First-principles data

Crystal  Space group  Case  Method  Remark  Result  measured
V₂NiRu  P4/mmm, #123  -  DFT-r2SCAN  -  3d orbital population per V atom (occupied states) 3.9; mean energy of the filled vanadium 3d states measured from the Fermi level -2.07 eV; 3d orbital population per Ni atom (occupied states) 8.8; mean energy of the filled nickel 3d states measured from the Fermi level -2.31 eV; 4d orbital population per Ru atom (occupied states) 7.4; mean energy of the filled ruthenium 4d states measured from the Fermi level -3.10 eV  -
ScMn₂SiC  Cmcm, #63  -  DFT-r2SCAN  -  ρ × λ (worst axis) 26.7 ×10⁻¹⁶ Ω m²; spin polarization of the current 28 %  -
TbHoCF₂  P3m1, #156  -  DFT-r2SCAN  -  shortest Ho–F bond length 2.36 Å; shortest Tb–F bond length 2.39 Å; shortest Ho–C bond length 2.51 Å  -
NaLiSrSiO₄  I4̄, #82  (001)-plane biaxial strain: -1%  DFT (LDA)  -  mean electronic dielectric constant ε∞ 3.011; polarization-averaged long-wavelength refractive index 1.735; double refraction (ne − no) 0.025  -
Y₆MgAl₃  P2₁/m, #11  -  DFT-r2SCAN  -  C46 20.8 GPa  -
La₂O₂(SO₄)  C2/c, #15  -  DFT-r2SCAN  -  La-projected mean phonon frequency 138 1/cm; S-projected mean phonon frequency 682 1/cm; O-projected mean phonon frequency 454 1/cm  -
Sc₂S₃  R3̄, #148  absolute temperature 600 K  DFT-r2SCAN  -  median phonon MFP for thermal transport 20 nm; median heat-carrier speed 3.4 km s⁻¹; median lifetime of heat-carrying phonons 5.0 ps  -
spinel CdAl₂S₄  Fd3̄m, #227  electrons in the conduction band  HSE06+SOC  -  thermopower S with 1e+18 carriers/cm³ at 900 K -637 uV/K; thermopower S with 1e+19 carriers/cm³ at 900 K -440 uV/K; thermopower S with 1e+20 carriers/cm³ at 900 K -249 uV/K; thermopower S with 1e+21 carriers/cm³ at 900 K -97 uV/K  -
C₆H₆LiNO₄  P2₁/c, #14  -  DFT-HSE06  -  theoretical 1L band gap 3.83 eV  -
Y3Pt2Al9  Immm  -  DFT-r2SCAN  -  shear modulus G 68.3 GPa; Young's modulus E 165 GPa; negative ratio of transverse to axial strain 0.21; theoretical density 5.72 g/cc; bulk modulus (K) 93.9 GPa; universal anisotropy 0.21  -
Pd2Ag2Al  I4/mmm  -  PET-OMat-S (machine-learned potential)  -  lowest optical phonon frequency at Γ (imaginary shown as negative) 78.94 1/cm  -
cubic HoTl(110)/tetragonal TmOI(001) interface  -  -  r2SCAN+rVV10 with HSE06 band edges  this method failed a lab check: a barrier's change between two metals on one substrate; 4f levels left out  n-type Schottky barrier 0.55 eV; p-type Schottky barrier 3.46 eV  -
sarcopside-type Fe₃(PO₄)₂  -  absolute temperature 600 K  r2SCAN+U  -  cutoff frequency for 50% of the phonon heat transport in 100 nm grains 69 1/cm; cutoff frequency for 90% of the phonon heat transport in 100 nm grains 201 1/cm  -
BaSr3Mg8  R3m  -  DFT-r2SCAN  -  reflection dip wavelength λ_dip 460 nm; reflectance at the dip minimum 48 %  -
La8Ge5Bi  I-4  -  DFT-r2SCAN  -  DOS(EF) 0.62 per eV per atom  -
Sc3Ru2Ga  P4/mmm  -  PET-OMat-S (machine-learned potential)  -  heat of formation -0.6 eV per atom  -
AgAu₅Si  P4/mmm, #123  -  DFT-r2SCAN  -  real part ε1 of the complex permittivity for 633 nm light -16; dielectric loss factor ε″ at 633 nm wavelength 9.8  -
MgAl₂Se₄  P3̄m1, #164  -  DFT-r2SCAN  -  theoretical density 3.79 g/cc; energy relative to competing phases 27 meV/atom; cohesive energy (E_coh) 3.86 eV per atom  -
MnTiF₆  R3̄, #148  neutral F vacancy, vs. pure elements, 32 atoms/cell  DFT-HSE06  doubtful: it includes the strain energy of another functional's geometry  defect formation enthalpy ΔHf 4.9 eV  -
AgZnVO4  I-4  Sr on Ag's site, in equilibrium with the phases into which the crystal would decompose  r2SCAN with HSE06 band edges  further charges may be stable  ΔEf(q = +1) with the Fermi energy at the VBM -0.69 eV; ΔEf(q = 0) with the Fermi energy at the VBM 2.23 eV  -
NaCa₂GaO₄  I4̄2m, #121  -  RPA@r2SCAN  doubtful: it includes the strain energy of another functional's geometry  heat of formation -2.6 eV per atom  -
PdPb₂  I4/mcm, #140  -  revTPSS  -  cell volume per atom 23 Å³/atom  volume = 22.95 Å³/atom (diffraction)
Mg₂FeF₆  P4₂/mnm, #136  absolute temperature 600 K  r2SCAN+U  -  phonon frequency below which 50% of the heat is carried 101 1/cm; phonon frequency below which 90% of the heat is carried 260 1/cm  -
hexachlorobenzene (C₆Cl₆)  -  (100)-plane biaxial strain: +1%  DFT (LDA)  doubtful  directional harmonic mean hole mass ⟨1/mh*⟩⁻¹ 3.613 mₑ  -